Computed values

- Ti8Au2C3N3 (P-3m1): r2SCAN avg. Bader vol. (Ti) 8.5 Å^3, avg. Bader vol. (Au) 23.3 Å^3, avg. Bader vol. (C) 12.5 Å^3, avg. Bader vol. (N) 11.5 Å^3
- amorphous Zr0.57Ti0.22Y0.21Ox: r2SCAN+rVV10 (remark: a learned potential made the glass; this method failed its lab check; its conductivities tend to be low) κAF at 100 K 0.497 W/mK, κAF at 150 K 0.710 W/mK, κAF at 200 K 0.862 W/mK, κAF at 250 K 0.968 W/mK, κAF at 400 K 1.13 W/mK, κAF at 500 K 1.18 W/mK
- Zn4Ga4Sn (C2/m): r2SCAN cell volume per atom 17.7 Å^3/atom
- 4H-SiC (P63mc), Cr on C's site, site 2a at 0 0 0.19: r2SCAN with HSE06 band edges (remark: further charges may be stable) (+3/+2) thermodynamic transition level above the valence band edge 0.30 eV, (+3/+2) thermodynamic transition level below the conduction band edge 2.84 eV, (+2/+1) thermodynamic transition level above the valence band edge 0.72 eV, (+2/+1) thermodynamic transition level below the conduction band edge 2.42 eV, (+1/0) thermodynamic transition level above the valence band edge 2.14 eV, (+1/0) thermodynamic transition level below the conduction band edge 1.00 eV [measured: SiC (4H, P63mc): defect level below the conduction band 0.74 eV (for Cr, donor)]
- SrSO4 (P6422): r2SCAN (remark: without LO-TO splitting) maximum zone-center phonon frequency (no LO-TO splitting) 1156 cm-1 [measured: SrSO4 (Pnma): highest zone-centre phonon 1190 cm⁻¹ (295 K, Raman spectroscopy)]
- Sr5Al4 (C2/m): r2SCAN spectral reflectance R(λ) at 450 nm 43 %, spectral reflectance R(λ) at 550 nm 51 %, spectral reflectance R(λ) at 633 nm 55 %, spectral reflectance R(λ) at 650 nm 55 %
- Pd2O3 (C2/m): r2SCAN C11 265 GPa, C12 114 GPa, C13 117 GPa, C22 318 GPa, C23 157 GPa, C33 311 GPa
- In2AsSe (P-3m1): HSE06+D3 formation energy -0.40 eV per atom
- AgGa5Te8 (P-42m): r2SCAN+rVV10 shifted to the HSE06 gap long-wavelength limit of the optical refractive index n∞ 3.12, ε∞ 9.71, index of refraction at 589 nm 3.44, zero-frequency electronic birefringence Δn(0) 0.040, birefringence at a wavelength of 589 nm 0.379, direct absorption edge (α = 1 μm⁻¹) 1.13 eV
- NbPd6Al (P4/mmm): r2SCAN lightness in the CIE L*a*b* color space 84, a* value -5, colour coordinate b* 1, CIELAB chroma 5
- Gd4Hf3O12 (P-1): HSE06 calculated bandgap energy 5.81 eV
- Ag2F5 (P-1): r2SCAN electron band mass 1.90 m_0